DFT results

rock-salt strontium monosulfide (Fm3̄m, No. 225), +4.5% shear strain between [001] and [110]
functional: DFT (PBEsol)
bulk modulus: 53 GPa
measured: unstrained SrS (Fm-3m): bulk modulus = 58 GPa (powder)

MoPt₂ (Immm, No. 71)
functional: PET-OMat-S (machine-learned potential)
formation energy: -0.38 eV per atom

PbZnSe₂ (P4̄m2, No. 115)
functional: DFT (PBEsol)
hole mass (harmonic mean over directions): 0.418 m_e

NaBiNb2S4 (R-3m)
functional: DFT (LDA)
magnetic moment: 0.00 μB per atom

half-Heusler ScAuSn (F4̄3m, No. 216)
functional: PET-OMat-S (machine-learned potential)
volume: 23.0 Å³ per atom
measured: volume = 22.04 Å³/atom (diffraction)

RbCaSb (P4/nmm, No. 129)
functional: DFT (PBE)
density: 3.28 g/cm³
cohesive energy: 2.61 eV/atom

KYSe₂ (R3̄m, No. 166)
functional: r2SCAN+rVV10
density: 4.16 g/cm³
cohesive energy: 4.73 eV/atom

CaCd2As2 (P-3m1), neutral Cd-on-As antisite, 30-atom cell, from the pure elements
functional: PET-OMat-S (machine-learned potential)
formation energy: 2.31 eV

GeBi₂Se₄ (R3m, No. 160)
functional: rev-vdW-DF2
formation energy: -0.32 eV per atom

Ba₅H₈Cl₂ (R3m, No. 160)
functional: an optimally tuned hybrid (PBE-based)
tuned share of exact exchange at short range: 35.3 %
spread of the Wannier function that it's tuned on: 2.39 Å²

hafnium trisulphide (HfS₃) (P2₁/m, No. 11)
functional: r2SCAN+D4
barrier to sliding: 2.77 meV/Å²
barrier to sliding, at the harder gap if there are two: 2.77 meV/Å²

InTeCl (Pnnm)
functional: derived from perturbation theory for the dielectric response (r2SCAN)
birefringence within the layers: 0.202